Measured properties

Task: give the experimental result for BAs (cubic, F-43m, 8 atoms per cell, 298 K).
Answer: unit cell volume 109 Å³, or 13.63 Å³ per atom

Task: give the experimental result for La11Mn3C18 (R-3, hexagonal axes, Z = 6, 295 K, diffraction).
Answer: unit cell volume 3231 Å³, or 16.83 Å³ per atom

Task: give the experimental result for Ba2Nb6Te2O21 (C2/m, Z = 2, diffraction).
Answer: unit cell volume 903.5 Å³, or 14.57 Å³ per atom

Task: give the experimental result for MnTe (NiAs type, P63/mmc, 4 atoms per cell).
Answer: unit cell volume 99.24 Å³, or 24.81 Å³ per atom

Q: What unit cell volume has been measured for LaNi2Si2 (I4/mmm, Z = 2, polycrystal, Guinier powder X-ray diffraction)?
A: 164.2 Å³, or 16.42 Å³ per atom.

Q: What unit cell volume has been measured for C12H12F6N4Si (P-1, 35 atoms per cell, 293 K, diffraction)?
A: 323 Å³, or 9.23 Å³ per atom.

Q: What unit cell volume has been measured for USn3 (Pm-3m, 4 atoms per cell)?
A: 99 Å³, or 24.75 Å³ per atom.

Q: What unit cell volume has been measured for FePt3 (L1_2, Pm-3m, 4 atoms per cell)?
A: 57.96 Å³, or 14.49 Å³ per atom.

Q: What unit cell volume has been measured for Ca2Ga2SiH2O8 (I-4, Z = 4, diffraction)?
A: 713.2 Å³, or 11.89 Å³ per atom.

Task: give the experimental result for PbMoO4 (scheelite-type tetragonal, I41/a, 24 atoms per cell, single crystal, 293 K, single-crystal XRD).
Answer: unit cell volume 357.6 Å³, or 14.90 Å³ per atom

Task: give the experimental result for CuTe (vulcanite, orthorhombic Pmmn, Pmmn, 4 atoms per cell).
Answer: unit cell volume 89.87 Å³, or 22.47 Å³ per atom

Task: give the experimental result for GdFe5 (P6/mmm, 6 atoms per cell, diffraction).
Answer: unit cell volume 86.16 Å³, or 14.36 Å³ per atom

Task: give the experimental result for NaCaMn2P3H2O12 (C2/c, 84 atoms per cell, diffraction).
Answer: unit cell volume 946.1 Å³, or 11.26 Å³ per atom

Task: give the experimental result for Ta(Fe0.75V0.25)2 (alloy, hexagonal C14 Laves phase, P63/mmc, 12 atoms per cell, powder X-ray diffraction).
Answer: unit cell volume 164.4 Å³, or 13.70 Å³ per atom

Task: give the experimental result for BaPdGe (P213, 12 atoms per cell, single crystal, single-crystal X-ray diffraction).
Answer: unit cell volume 310.4 Å³, or 25.87 Å³ per atom

Task: give the experimental result for Nb3Ge (A15, Pm-3n, Z = 2, neutron irradiated to 2.1e19 n/cm2, disordered, X-ray diffraction).
Answer: unit cell volume 137.2 Å³, or 17.15 Å³ per atom

Task: give the experimental result for Li2CdSnS4 (Pmn21, Z = 2, single crystal, 295 K, single-crystal X-ray diffraction).
Answer: unit cell volume 359.7 Å³, or 22.48 Å³ per atom

Task: give the experimental result for Sn2H3CPO3Cl2 (P-1, 24 atoms per cell, 293 K, diffraction).
Answer: unit cell volume 391.9 Å³, or 16.33 Å³ per atom

Task: give the experimental result for Li2Si3Ir (P63/mmc, 12 atoms per cell, 293 K, synchrotron powder X-ray diffraction).
Answer: unit cell volume 170.9 Å³, or 14.25 Å³ per atom

Q: What unit cell volume has been measured for Sr2MnO2Cl2 (I4/mmm, Z = 2, 295 K, synchrotron powder XRD)?
A: 251.6 Å³, or 17.97 Å³ per atom.

Task: give the experimental result for U2N3 (La2O3 type, P-3m1, Z = 1).
Answer: unit cell volume 69.07 Å³, or 13.81 Å³ per atom

Task: give the experimental result for Mg24Y5 (cubic, I-43m, Z = 2, phase in as-cast multiphase Mg-Ca-Mn-Zr-Y alloy, XRD).
Answer: unit cell volume 1424 Å³, or 24.55 Å³ per atom

Task: give the experimental result for Lu2O2Bi (ThCr2Si2 type, I4/mmm, Z = 2, polycrystal, near-ideal composition, nominal Lu2O1.6Bi1.4, powder XRD Rietveld).
Answer: unit cell volume 189.4 Å³, or 18.94 Å³ per atom

Q: What unit cell volume has been measured for ZrV2 (MgCu2 type (C15), Fd-3m, Z = 8)?
A: 413.2 Å³, or 17.22 Å³ per atom.

Task: give the experimental result for NiO (cF8, Fm-3m, Z = 4).
Answer: unit cell volume 73.56 Å³, or 9.20 Å³ per atom

Q: What unit cell volume has been measured for PuPt2 (Fd-3m, 24 atoms per cell, diffraction)?
A: 444.7 Å³, or 18.53 Å³ per atom.

Task: give the experimental result for GaLi3N2 (E9_d, Ia-3, Z = 16).
Answer: unit cell volume 883.1 Å³, or 9.20 Å³ per atom

Task: give the experimental result for YB6 (CaB6 type, Pm-3m, Z = 1).
Answer: unit cell volume 68.97 Å³, or 9.85 Å³ per atom

Q: What unit cell volume has been measured for MgTl (Pm-3m, Z = 1, diffraction)?
A: 47.75 Å³, or 23.88 Å³ per atom.

Q: What unit cell volume has been measured for USnRh (P-62m, 9 atoms per cell, 85 K, neutron powder diffraction)?
A: 186.7 Å³, or 20.75 Å³ per atom.

Task: give the experimental result for Ti (P63/mmc, 2 atoms per cell, polycrystal, X-ray diffraction).
Answer: unit cell volume 35.32 Å³, or 17.66 Å³ per atom

Q: What unit cell volume has been measured for SrMn5S6O24 (P-3, Z = 3, diffraction)?
A: 1370 Å³, or 12.68 Å³ per atom.